formula, space group, experimental value, method, remark, formation energy [eV/atom]
SrCa2LaPd, "P4/mmm, No. 123", -, r²SCAN, -, -0.31
ordered K0.5Na2.5Bi, "P3m1, No. 156", -, r2SCAN+rVV10, -, -0.49
SrP3N6H, P21/c, -, r²SCAN, -, -0.89
BaCuTe2, "P4/nmm, No. 129", -, r²SCAN, -, -1.08
Ta2MoFe, "P4/mmm, No. 123", -, r²SCAN, -, -0.09
La4RuGe3, "Pmm2, No. 25", -, r²SCAN, -, -0.76
Cr2Rh, "Fd-3m, No. 227", -, r²SCAN, -, 0.15
CaLaIrPt, "Amm2, No. 38", -, GGA-PBEsol, -, -0.69
CuZrF6, P21/c, -, GGA-PBEsol, -, -2.73
Mg14HgFeSi8O32, "P-1, No. 2", -, r2SCANh, -, -2.93
RbMgBi, "P4/nmm, No. 129", -, r2SCAN+rVV10, -, -0.62
RbBaP, F-43m, -, GGA-PBEsol, -, -0.61
Ag3Hg2In3Te8, P-4, -, r2SCAN+rVV10, -, -0.28
Mn5Al2B2, "Cmce, No. 64", -, r²SCAN, -, -0.25
AsNF2, "Cmc21, No. 36", -, PET-MAD-S 1.6+D3(BJ) (machine-learned potential), -, -1.09
CoSnF6, "R-3, No. 148", -, SCAN+rVV10, doubtful: it includes the strain energy of another functional's geometry, -2.50
EuF2, "Fm-3m, No. 225", "formation enthalpy -1188 kJ/mol (298 K, Knudsen effusion with gas dissociation energy)", HSE06+D3, -, -4.04
MgIn3O, "Pm-3m, No. 221", -, r²SCAN, -, -0.23
TiV2Rh, "F-43m, No. 216", -, r²SCAN, -, -0.38
Zr3Ni5, "Cmcm, No. 63", -, r²SCAN, -, -0.41
NaCaTiTaO6, P21, -, r²SCAN, -, -3.17
Cs2SnI4Br2, "C2/m, No. 12", -, r2SCAN+rVV10, -, -1.20
SrBi2O6, "P-31m, No. 162", -, r2SCAN+rVV10, -, -1.55
In4Sn2GaBi, P-4m2, -, GGA-PBEsol, -, 0.03